First-principles data

When HfSn3O8 (Pmmm) is calculated with DFT (PBEsol), the min. optical phonon freq. at Γ (imag. as negative) is 67.43 cm⁻¹, the α_V/3 (300 K) is 2.878 ppm/K, the mean Gruneisen parameter ⟨γ⟩ (300 K) is 0.661, the C_p at 300 K is 227.5 J/(mol K) and the entropy at 298.15 K is 229.1 J/(mol K). When V2Sn (I4/mmm, no. 139) is calculated with DFT (r2SCAN), the min. optical phonon freq. at Γ (imag. as negative) is 183.4 cm⁻¹, the α_V/3 (300 K) is 8.606 ppm/K, the mean Gruneisen parameter ⟨γ⟩ (300 K) is 1.677, the C_p at 300 K is 70.98 J/(mol K) and the entropy at 298.15 K is 85.11 J/(mol K). We ran PET-OMAD-S (machine-learned potential) on Cu2ZnSnS4 (I-42m) and found that its min. optical phonon freq. at Γ (imag. as negative) is 72.77 cm⁻¹, its α_V/3 (300 K) is 7.426 ppm/K, its mean Gruneisen parameter ⟨γ⟩ (300 K) is 0.872, its C_p at 300 K is 183.36 J/(mol K) and its entropy at 298.15 K is 257.04 J/(mol K). Experimentally, Cu2ZnSnS4 (I-4) has a heat capacity of 190 J/(mol K) (polycrystal, 295 K, relaxation calorimetry). We ran DFT (r2SCAN) on Mo3In (Pm-3n) and found that its min. optical phonon freq. at Γ (imag. as negative) is 96.62 cm⁻¹, its α_V/3 (300 K) is 6.815 ppm/K, its mean Gruneisen parameter ⟨γ⟩ (300 K) is 1.921, its C_p at 300 K is 95.84 J/(mol K) and its entropy at 298.15 K is 122.72 J/(mol K).